Formula  Space group  System  Theory  Result  experiment
half-Heusler ScAuSn  F-43m  at 1.5 GPa  PBEsol  minimum optical phonon frequency ω_min at the Γ point (imaginary modes negative) 157.3 cm-1; average κL at 300 K 12.35 W/m·K; lattice thermal conductivity (κxx + κyy + κzz)/3 at 300 K with one isotope per element 12.48 W/m·K  ScAuSn (F-43m) at ambient pressure: thermal conductivity 11 W/(m K) (polycrystal, 295 K, less the electrons' part, flash diffusivity with Dulong-Petit heat capacity)
HgF2  P-6m2  -  HSE06  computed lowest direct bandgap 1.85 eV  -
Bi2Nb3  I4/mmm  -  anisotropic Eliashberg theory in PBEsol  Tc (aniso. Eliashberg) 1.1 K  -
zinc-blende GaP  F-43m  +1% uniaxial strain along [110]  GFN1-xTB (tight binding)  minimum optical phonon frequency ω_min at the Γ point (imaginary modes negative) 294.4 cm-1  -
Pd2MnF6  Cmmm  -  r2SCAN+U  highest magnetic moment on any atom 4.19 μB; saturation magnetization 0.00 T; magnetic energy difference ΔE = E_other − EFM (lowest-energy other order) -72 meV per magnetic atom  -
Al5GaAs6  Cm  -  r2SCAN  computed Eg 1.79 eV  -
Th2O2NH  P-4m2  -  HSE06  computed Eg 3.88 eV  -
PtLi2Cl6  Fm-3m  -  WC  computed minimum vertical band gap 1.327 eV  -
CuBa4O6  I4/mmm  -  r2SCAN  D_calc 6.22 g cm⁻³; cohesive energy (E_coh) 4.88 eV/atom; DOS at the Fermi level 0.22 per eV per atom  -
BiKTe2  R-3m  -  HSE06  computed Eg 1.62 eV  -
MnNiTl2O6  P2_1/m  -  r2SCAN+U  computed Eg 0.77 eV  -
TiVC2  P4/mmm  -  PET-OMat-S (machine-learned potential)  polycrystalline shear modulus in the Voigt-Reuss-Hill approximation 194.0 GPa; Young's modulus (Voigt–Reuss–Hill average) 472.7 GPa; elastic constant C11 528.0 GPa; elastic constant C12 175.7 GPa; elastic constant C13 130.9 GPa; elastic constant C33 587.6 GPa  -